First-principles data

r2SCAN gives ScCoGa (P63/mmc) a distance between the nearest cobalt and gallium atoms of 2.45 Å and a distance between the nearest scandium and gallium atoms of 2.88 Å. r2SCAN gives SrPd4O8 (R-3m, rhombohedral) a compression modulus of 84 GPa. When RbAlF4 (P4/mbm) is measured, a = 5.138, c = 6.291 Å (diffraction). PBEsol gives RbAlF4 (P4/mbm, tetragonal) a lattice parameter a of 5.123 Å, a c-axis length of 6.292 Å, a density of 3.791 g/cm³ and a mean NN distance of 1.985 Å. PBEsol gives Ti3TaO7 (C2221) a magnetic moment of 0.09 μB/atom. r2SCAN+rVV10 with HSE06 band edges gives an In-on-P antisite (In_{P}) in Ba3In2P4 (C2/c, monoclinic) (at (0.12, 0.33, 0.03), Wyckoff 8f) (remark: further charges may be stable) a zero-phonon line for electron capture in charge state 0 of 1.03 eV, a relaxation energy for electron capture in charge state 0 of 0.28 eV, a ⟨ħω⟩ (e⁻ capture, initial q = 0) of 21 meV, a lower-bound estimate of the Huang–Rhys parameter S for electron trapping in charge state 0 of 13.2, a classical energy barrier to non-radiative electron capture by the defect in charge state 0 of 0.51 eV and an emission peak energy for radiative electron capture in charge state 0 of 0.75 eV. r2SCAN gives TaMo3Se8 (Imm2, orthorhombic) (remark: doubtful: it includes the strain energy of another functional's geometry) an enthalpy of formation of -0.78 eV atom⁻¹. HSE06 predicts that the (001) surface of Sr4Sn3O10 (I4/mmm) (ending in O over Sr, from the bulk band edges) has a surface ionization potential (IP) of 5.48 eV. r2SCAN predicts that TiCu2Al (P4mm, tetragonal) has an electronic DOS in a window of about ±0.4 eV centered on the Fermi energy of 0.424 states/eV per atom. r2SCAN with HSE06 band edges predicts that a Li-for-Sr substitution (Li_{Sr}) in Sr2MgTeO6 (C2/m, monoclinic) has a transition level ε(-1/0) measured from the VBM of 1.07 eV and a transition level ε(-1/0) measured down from the CBM of 3.51 eV. r2SCAN predicts that orthorhombic SrNbO3 (at a temperature of 300 K) has a third-order anharmonic force in classically sampled thermal configurations as a percent of the harmonic force of 14, a 4ph percentage of the scattering rate of heat-carrying modes of 12 and an off-diagonal contribution to lattice thermal conductivity in percent of 11. r2SCAN+U+rVV10 gives Mn2I3Br (P3m1, trigonal) a basal-plane hole effective mass of 1.1 m_e. r2SCAN gives Li7RhO6 (R3, rhombohedral) a calculated band-gap energy of 0.00 eV.